Computed values

- amorphous Ge35As30S35: r2SCAN+rVV10 (remark: a learned potential made the glass) average Born effective charge of As -0.10 e, average Born effective charge of Ge 1.97 e, average Born effective charge of S -1.92 e
- a-Al0.25Hf0.125O0.625, molybdenum substitutional on aluminum, mean over sites: DFT-r2SCAN (remark: the same calculation in HSE06 failed its lab check; a learned potential made the glass) (2+/3+) defect level above the top of the valence band 0.97 eV, (+/2+) defect level above the top of the valence band 1.79 eV, (0/+) defect level above the top of the valence band 2.64 eV, (-/0) defect level above the top of the valence band 3.44 eV
- a-Si0.48Al0.29P0.23O1.97: r2SCAN+rVV10 (remark: a learned potential made the glass) density (d) 2.330 g/cm^3, modulus of elasticity in tension 65.7 GPa, average cation coordination number 4.04, average bond length 1.640 angstrom, ΔE_form -2.88 eV atom⁻¹
- Mo3AuN (Pm-3m, No. 221): DFT-r2SCAN calculated Eg 0.0 eV
- Ga8Al8SbAs8P7 (P1): r2SCANh volume per atom 22 Å^3/atom
- mullite-type PbAlO(BO3): DFT-HSE06 elastic stiffness coefficient c33 141 GPa, elastic stiffness coefficient c44 87.0 GPa, elastic stiffness coefficient c66 60.9 GPa
- Cmcm Pd3Te2 (110) grown on Im-3m W (110), fit 2: r2SCAN+rVV10 interface separation energy 3.74 J m-2, shortest distance across the interface 2.62 angstrom, contact potential across the interface -0.0314 eV
- Ta2NbRh3 (P4/mmm): DFT-r2SCAN G-modulus 85.7 GPa, modulus of elasticity in tension 231 GPa, negative ratio of transverse to axial strain 0.35, theoretical density 13.5 g/cm^3, incompressibility K 248 GPa, A^U 1.5
- Ti3Ta2N4 (P-3m1, No. 164): DFT-r2SCAN decomposition energy (negative if stable) 32 meV/atom, electronic DOS g(EF) 0.46 per eV per atom
- HfZr7O8Se8 (R3, No. 146): r2SCANh heat of formation -2.7 eV atom⁻¹
- CSe2 (R-3c, No. 167): r2SCAN+rVV10 volume per atom 29 Å^3/atom
- TlTaOBr4 (C2): r2SCAN+rVV10 shifted to the HSE06 gap long-wavelength limit of the optical refractive index n∞ 2.31, electronic contribution to the dielectric constant 5.32, index of refraction n for 589 nm light 2.50, birefringence in the long-wavelength limit 0.201, optical anisotropy Δn (589 nm) 0.336, E_onset (direct absorption, α = 1/μm) 2.60 eV
- CoP3 (Im-3): OFR2 volume per atom 14 Å^3/atom; vs experiment: volume 14.33 Å³/atom (diffraction)
- Ba2CoNbO6 (I4/mmm, No. 139): DFT-HSE06 magnitude of the largest Co magnetic moment within atomic spheres 3.06 Bohr magnetons, magnitude of the largest O magnetic moment within atomic spheres 0.17 Bohr magnetons
- I4/mmm NbGa3 (001) grown on Pnma TiSi (110): r2SCAN+rVV10 interface separation energy 2.52 J m-2, shortest distance across the interface 2.46 angstrom, contact potential across the interface 0.27 eV
- VFe2Pd5 (Pbam): DFT-r2SCAN principal EFG component Vzz at the V site 0.86 ×10²¹ V/m², V quadrupolar asymmetry parameter ηQ 0.01, unsigned quadrupole coupling constant (QCC) of V 1.09 MHz, V NQR frequency ν_NQR (highest line) 0.233 MHz, principal EFG component Vzz at the Fe site 1.53 ×10²¹ V/m², Fe quadrupolar asymmetry parameter ηQ 0.45
- CsTmCoS3 (Cmcm, No. 63): r2SCAN+rVV10 (remark: without scattering by spins) κL along a at 300 K (BTE, r2SCAN) 4.58 W/mK, phonon thermal conductivity along b at 300 K from r²SCAN Boltzmann transport calculations 1.00 W/mK, c-axis phonon thermal conductivity κph at T = 300 K (Boltzmann transport equation, r²SCAN meta-GGA) 2.54 W/mK, isotropic average of the lattice thermal conductivity tensor at 300 K without isotopic disorder (phonon Boltzmann equation, r2SCAN meta-GGA) 2.72 W/mK, r2SCAN Boltzmann-transport lattice thermal conductivity κl along the best-conducting direction at 300 K 4.58 W/mK
- RuCu3Al6 (P3m1, No. 156), tin substitutional on aluminum (site 3 of 6), 1 in 24: SG4 (remark: doubtful: it includes the strain energy of another functional's geometry) ΔE_sub 0.5 eV
- chalcopyrite CuBSe2, +1.5% biaxial strain in the (001) plane: DFT-r2SCAN strain perpendicular to the (001) plane -1.627 %
- Al5InP2As4 (P3m1, No. 156), +2% uniaxial strain along [1-100]: TM volume per atom 23 Å^3/atom
- La3SnO (Pm-3m, No. 221): r2SCAN+rVV10 shortest La–O distance 2.52 angstrom, shortest La–Sn distance 3.56 angstrom
- Zr2TiZn2 (Cmmm, No. 65): DFT-r2SCAN net spin moment 0.0 Bohr magnetons per atom
- Li2MnF5 (C2/c, No. 15): r2SCAN+U rate of change of the top mode's frequency with pressure 6.6 cm-1/GPa, Grueneisen coefficient of the highest-lying vibrational mode 0.60, lowest Grüneisen parameter among modes from 50 cm-1 upward 0.08, elastic bulk modulus 55 GPa
- Ag5PdSn2 (I4/mmm, No. 139): PET-OMAD-S (machine-learned potential) arithmetic mean of the Voigt and Reuss shear moduli 21.16 GPa, Hill-averaged Young's modulus 59.38 GPa, highest zone-center phonon frequency of the computed cell 171.2 cm^-1, Poisson's ratio (Voigt–Reuss–Hill average) 0.403, polycrystalline P-wave velocity 3.541 km s⁻¹, polycrystalline transverse sound velocity 1.428 km s⁻¹
- Ta2MoGe2Si4 (C2, No. 5), at 9 GPa: DFT-r2SCAN volume per atom 14 Å^3/atom
- MgTeO4 (P2/c, No. 13), chlorine substitutional on oxygen, site 4g at 0.24 0.12 0.59: r2SCAN with HSE06 band edges (remark: further charges may be stable) number of unpaired electrons (q = +1) 0.00, number of unpaired electrons (q = 0) 1
- Ho/ZnS (001) Schottky contact: DFT-r2SCAN interfacial energy per unit area (γ_int) -3.42 J m-2
- Mg3Ni2Cu (Cmmm, No. 65): DFT-r2SCAN real part of the dielectric function at 633 nm -5.4, optical dielectric constant (imaginary part, 633 nm) 15
- a-C-H (20 at.% H, balance C, ρ = 2.340 g/cm³): r2SCAN+rVV10 (remark: a learned potential made the glass) harmonic specific heat at 500 K 1.40 J/g·K, harmonic specific heat at 600 K 1.60 J/g·K
- InHf4Te8 (R-3m, No. 166): r2SCAN+rVV10 unscreened Drude plasma frequency ħω_p 2.15 eV, minimum unscreened plasma energy over polarizations 0.67 eV, lowest-energy plasmon 0.71 eV, optical transparency window width ΔE above the plasmon 0.00 eV, solar absorptance αs (opaque) 62 %, visible light transmittance of a 10 nm film 48 %
- Pt2NiPdS8 (P-1): PBEsol+DMFT maximum long-time d-shell magnetic moment in the paramagnetic phase 0.101 Bohr magnetons, largest instantaneous d-shell magnetic moment 1.020 Bohr magnetons, quasiparticle mass enhancement 1.069
- amorphous C90Si10 at 3.299 g/cm³: r2SCAN+rVV10 (remark: a learned potential made the glass; the glass is under strong stress; this method failed its lab check; its conductivities tend to be low) kAF (T = 300 K) 1.73 W/mK, coefficient of thermal diffusivity at 300 K 0.813 mm²/s